C10H4Br2N4S4 (P21/c), pressure: 4 GPa; r2SCAN+D3(BJ); volume 13 Å³/atom; vs expt.: C10H4Br2N4S4 (P21/c) at ambient pressure: volume = 15.41 Å³/atom (296 K, diffraction)
Ba5Sb2OSe (P4/mmm); MACE-MPA-0 (machine-learned potential); volume 38 Å³/atom
CaCo4Sb12 (Im-3); r²SCAN; volume 23 Å³/atom
Mo3SSe4Te (Cm); rVV10; volume 22 Å³/atom
Co4Nb2O9 (P-3c1); r2SCAN+U; volume 11 Å³/atom; vs expt.: volume = 10.93 Å³/atom (297 K, diffraction)